As measured, OsB2 (orthorhombic, Pmmn) has a resistivity of 36 μΩ cm (ceramic, 300 K, four-probe ac resistivity). At the PBEsol with spin–orbit coupling level, OsB2 (space group P63/mmc) shows an intrinsic resistivity at 300 K of 48.0 micro-ohm cm. According to DFT-r2SCAN, hexagonal YPd2Al3 (space group P6/mmm, No. 191) has an intrinsic resistivity at 300 K of 14.6 micro-ohm cm. At the DFT-r2SCAN level, TaNbB2 (space group Amm2) shows an intrinsic resistivity at 300 K of 9.6 micro-ohm cm. According to DFT-PBEsol, TiRh4Zn2Ga (space group P4/mmm) has an intrinsic resistivity at 300 K of 7.9 micro-ohm cm. At the DFT-PBEsol level, tetragonal Ti5Ru3 (space group P4/mmm, No. 123) shows an intrinsic resistivity at 300 K of 16.5 micro-ohm cm. At the DFT-PBEsol level, MgNi2B2 (space group I4/mmm) shows an intrinsic resistivity at 300 K of 14.4 micro-ohm cm. At the DFT-r2SCAN level, trigonal La3SeS2 (space group P-3m1, No. 164) (using the Y3SeS2 cell parameters) shows an intrinsic resistivity at 300 K of 13.3 micro-ohm cm. At the DFT-r2SCAN level, YPtInAl4 (space group P4/mmm) shows an intrinsic resistivity at 300 K of 17.9 micro-ohm cm.